Computed values

| formula | space group | functional | remark | result | experiment |
|---|---|---|---|---|---|
| Mg2ZrO4 | No. 12 | r2SCAN | - | phonon cut-off frequency ν_max 754 cm^-1; highest LO phonon frequency at Γ 750 cm^-1; centroid of the phonon DOS 384 cm^-1; Debye temperature from the mean phonon frequency 736 K; maximum phonon gap 0 cm^-1; zero-point vibrational energy (ZPVE) 71.4 meV atom⁻¹ | - |
| CdO | No. 140 | r2SCAN | may be too low, without LO-TO splitting | phonon cut-off frequency ν_max 519 cm^-1 | - |
| ZnGa2O4 | No. 74 | r2SCAN | - | phonon cut-off frequency ν_max 725 cm^-1; centroid of the phonon DOS 365 cm^-1; Debye temperature from the mean phonon frequency 700 K; maximum phonon gap 0 cm^-1; zero-point vibrational energy (ZPVE) 67.8 meV atom⁻¹; isochoric specific heat capacity (298 K) 0.494 J/(g K) | - |
| NZP-type CsZr2(PO4)3 | - | r2SCAN | - | phonon cut-off frequency ν_max 1217 cm^-1; centroid of the phonon DOS 470 cm^-1; Debye temperature from the mean phonon frequency 901 K; maximum phonon gap 350 cm^-1; zero-point vibrational energy (ZPVE) 87.3 meV atom⁻¹; isochoric specific heat capacity (298 K) 0.500 J/(g K) | - |
| ordered W0.5Mo0.5 | No. 65 | r2SCAN | - | phonon cut-off frequency ν_max 270 cm^-1; centroid of the phonon DOS 181 cm^-1; Debye temperature from the mean phonon frequency 347 K; maximum phonon gap 0 cm^-1; zero-point vibrational energy (ZPVE) 33.6 meV atom⁻¹; isochoric specific heat capacity (298 K) 0.167 J/(g K) | - |
| Cs4Mn2PdF12 | I41/amd | r²SCAN+U | - | phonon cut-off frequency ν_max 652 cm^-1; highest LO phonon frequency at Γ 644 cm^-1; centroid of the phonon DOS 221 cm^-1; Debye temperature from the mean phonon frequency 424 K; maximum phonon gap 93 cm^-1; zero-point vibrational energy (ZPVE) 41.1 meV atom⁻¹ | - |
| BaHfGe2O7 | No. 5 | r2SCAN | - | phonon cut-off frequency ν_max 899 cm^-1; centroid of the phonon DOS 366 cm^-1; Debye temperature from the mean phonon frequency 702 K; maximum phonon gap 158 cm^-1; zero-point vibrational energy (ZPVE) 68.1 meV atom⁻¹; isochoric specific heat capacity (298 K) 0.361 J/(g K) | - |
| NiC2O4 | No. 14 | r²SCAN+U | - | phonon cut-off frequency ν_max 1750 cm^-1; highest LO phonon frequency at Γ 1750 cm^-1; centroid of the phonon DOS 628 cm^-1; Debye temperature from the mean phonon frequency 1204 K; maximum phonon gap 402 cm^-1; zero-point vibrational energy (ZPVE) 116.7 meV atom⁻¹ | - |
| ordered MoSe0.5S1.5 | No. 187 | r²SCAN+rVV10 | - | phonon cut-off frequency ν_max 468 cm^-1; centroid of the phonon DOS 272 cm^-1; Debye temperature from the mean phonon frequency 522 K; maximum phonon gap 34 cm^-1; zero-point vibrational energy (ZPVE) 50.6 meV atom⁻¹; isochoric specific heat capacity (298 K) 0.349 J/(g K) | - |
| Ba3Te2O9 | R-3c | r2SCAN | - | phonon cut-off frequency ν_max 755 cm^-1; highest LO phonon frequency at Γ 755 cm^-1; centroid of the phonon DOS 321 cm^-1; Debye temperature from the mean phonon frequency 616 K; maximum phonon gap 68 cm^-1; zero-point vibrational energy (ZPVE) 59.8 meV atom⁻¹ | - |
| CrGeNbO6 | P42nm | r²SCAN+U | - | phonon cut-off frequency ν_max 838 cm^-1; centroid of the phonon DOS 413 cm^-1; Debye temperature from the mean phonon frequency 791 K; maximum phonon gap 8 cm^-1; zero-point vibrational energy (ZPVE) 76.7 meV atom⁻¹; isochoric specific heat capacity (298 K) 0.512 J/(g K) | - |
| BaCaSc2F10 | No. 139 | r2SCAN | - | phonon cut-off frequency ν_max 601 cm^-1; highest LO phonon frequency at Γ 601 cm^-1; centroid of the phonon DOS 274 cm^-1; Debye temperature from the mean phonon frequency 526 K; maximum phonon gap 0 cm^-1; zero-point vibrational energy (ZPVE) 51.0 meV atom⁻¹ | - |
| SrZn(SO4)2 | R-3 | r2SCAN | - | phonon cut-off frequency ν_max 1208 cm^-1; highest LO phonon frequency at Γ 1207 cm^-1; centroid of the phonon DOS 479 cm^-1; Debye temperature from the mean phonon frequency 920 K; maximum phonon gap 338 cm^-1; zero-point vibrational energy (ZPVE) 89.1 meV atom⁻¹ | - |
| Ba3Zr2VO9 | No. 12 | r²SCAN+U | - | phonon cut-off frequency ν_max 794 cm^-1; highest LO phonon frequency at Γ 788 cm^-1; centroid of the phonon DOS 295 cm^-1; Debye temperature from the mean phonon frequency 565 K; maximum phonon gap 105 cm^-1; zero-point vibrational energy (ZPVE) 54.8 meV atom⁻¹ | - |
| YCuMnTe3 | Cmcm | r²SCAN+rVV10 | may be too low, without LO-TO splitting | phonon cut-off frequency ν_max 218 cm^-1 | - |
| DyRu2Ge2 | No. 139 | r2SCAN | - | phonon cut-off frequency ν_max 297 cm^-1; centroid of the phonon DOS 174 cm^-1; Debye temperature from the mean phonon frequency 334 K; maximum phonon gap 0 cm^-1; zero-point vibrational energy (ZPVE) 32.4 meV atom⁻¹; isochoric specific heat capacity (298 K) 0.228 J/(g K) | - |
| ZnInAlSe4 | No. 82 | r²SCAN+rVV10 | - | phonon cut-off frequency ν_max 384 cm^-1; highest LO phonon frequency at Γ 384 cm^-1; centroid of the phonon DOS 169 cm^-1; Debye temperature from the mean phonon frequency 325 K; maximum phonon gap 74 cm^-1; zero-point vibrational energy (ZPVE) 31.5 meV atom⁻¹ | - |
| Bi12MnO20 | No. 5 | r²SCAN+U | - | phonon cut-off frequency ν_max 710 cm^-1; highest LO phonon frequency at Γ 710 cm^-1; centroid of the phonon DOS 265 cm^-1; Debye temperature from the mean phonon frequency 508 K; maximum phonon gap 40 cm^-1; zero-point vibrational energy (ZPVE) 49.2 meV atom⁻¹ | - |
| MnPtAsO6 | No. 15 | r²SCAN+U | may be too low, without LO-TO splitting | phonon cut-off frequency ν_max 690 cm^-1 | - |
| SrAg2TiF8 | No. 10 | r2SCAN | - | phonon cut-off frequency ν_max 663 cm^-1; highest LO phonon frequency at Γ 663 cm^-1; centroid of the phonon DOS 231 cm^-1; Debye temperature from the mean phonon frequency 443 K; maximum phonon gap 93 cm^-1; zero-point vibrational energy (ZPVE) 43.0 meV atom⁻¹ | - |
| ZnGaON | No. 26 | r2SCAN | - | phonon cut-off frequency ν_max 751 cm^-1; highest LO phonon frequency at Γ 751 cm^-1; centroid of the phonon DOS 363 cm^-1; Debye temperature from the mean phonon frequency 696 K; maximum phonon gap 58 cm^-1; zero-point vibrational energy (ZPVE) 67.4 meV atom⁻¹ | - |
| MnP-type NiSi | No. 62 | r2SCAN | - | phonon cut-off frequency ν_max 413 cm^-1; centroid of the phonon DOS 264 cm^-1; Debye temperature from the mean phonon frequency 506 K; maximum phonon gap 0 cm^-1; zero-point vibrational energy (ZPVE) 49.0 meV atom⁻¹; isochoric specific heat capacity (298 K) 0.498 J/(g K) | Debye temperature = 497 K (single crystal, calorimetric, T^3 term of the low-temperature specific heat) |
| Ba2AlRuO6 | No. 166 | r2SCAN | - | phonon cut-off frequency ν_max 754 cm^-1; centroid of the phonon DOS 335 cm^-1; Debye temperature from the mean phonon frequency 642 K; maximum phonon gap 53 cm^-1; zero-point vibrational energy (ZPVE) 62.3 meV atom⁻¹; isochoric specific heat capacity (298 K) 0.393 J/(g K) | - |
| Ba2SrI6 | No. 189 | r²SCAN+rVV10 | - | phonon cut-off frequency ν_max 140 cm^-1; highest LO phonon frequency at Γ 140 cm^-1; centroid of the phonon DOS 73 cm^-1; Debye temperature from the mean phonon frequency 141 K; maximum phonon gap 0 cm^-1; zero-point vibrational energy (ZPVE) 13.6 meV atom⁻¹ | - |
| Hf3Te2 | I4/mmm | r²SCAN+rVV10 | - | phonon cut-off frequency ν_max 184 cm^-1; centroid of the phonon DOS 119 cm^-1; Debye temperature from the mean phonon frequency 229 K; maximum phonon gap 0 cm^-1; zero-point vibrational energy (ZPVE) 22.2 meV atom⁻¹; isochoric specific heat capacity (298 K) 0.153 J/(g K) | - |
| BiSbTe3 | No. 11 | r²SCAN+rVV10 | - | phonon cut-off frequency ν_max 172 cm^-1; highest LO phonon frequency at Γ 171 cm^-1; centroid of the phonon DOS 83 cm^-1; Debye temperature from the mean phonon frequency 159 K; maximum phonon gap 0 cm^-1; zero-point vibrational energy (ZPVE) 15.4 meV atom⁻¹ | - |
| SrRuOsO6 | No. 149 | r2SCAN | - | phonon cut-off frequency ν_max 655 cm^-1; centroid of the phonon DOS 355 cm^-1; Debye temperature from the mean phonon frequency 682 K; maximum phonon gap 104 cm^-1; zero-point vibrational energy (ZPVE) 66.1 meV atom⁻¹; isochoric specific heat capacity (298 K) 0.360 J/(g K) | - |
| alpha-PbO2-type GeO2 | No. 60 | r2SCAN | - | phonon cut-off frequency ν_max 823 cm^-1; centroid of the phonon DOS 456 cm^-1; Debye temperature from the mean phonon frequency 875 K; maximum phonon gap 14 cm^-1; zero-point vibrational energy (ZPVE) 84.8 meV atom⁻¹; isochoric specific heat capacity (298 K) 0.481 J/(g K) | GeO2 (tetragonal, P42/mnm): Debye temperature = 870 K |
| MgMnO(PO4) | No. 9 | r²SCAN+U | - | phonon cut-off frequency ν_max 1140 cm^-1; highest LO phonon frequency at Γ 1140 cm^-1; centroid of the phonon DOS 466 cm^-1; Debye temperature from the mean phonon frequency 893 K; maximum phonon gap 204 cm^-1; zero-point vibrational energy (ZPVE) 86.6 meV atom⁻¹ | - |
| ordered Mg0.4Cd0.6Se | No. 119 | r²SCAN+rVV10 | - | phonon cut-off frequency ν_max 320 cm^-1; centroid of the phonon DOS 151 cm^-1; Debye temperature from the mean phonon frequency 291 K; maximum phonon gap 57 cm^-1; zero-point vibrational energy (ZPVE) 28.2 meV atom⁻¹; isochoric specific heat capacity (298 K) 0.302 J/(g K) | - |
| CdS | P63mc | r²SCAN+rVV10 | - | phonon cut-off frequency ν_max 301 cm^-1; centroid of the phonon DOS 175 cm^-1; Debye temperature from the mean phonon frequency 335 K; maximum phonon gap 87 cm^-1; zero-point vibrational energy (ZPVE) 32.5 meV atom⁻¹; isochoric specific heat capacity (298 K) 0.320 J/(g K) | CdS (wurtzite, P63mc): Debye temperature = 220 K |
| CsAs4F13 | No. 82 | r2SCAN | - | phonon cut-off frequency ν_max 689 cm^-1; highest LO phonon frequency at Γ 688 cm^-1; centroid of the phonon DOS 256 cm^-1; Debye temperature from the mean phonon frequency 491 K; maximum phonon gap 196 cm^-1; zero-point vibrational energy (ZPVE) 47.6 meV atom⁻¹ | - |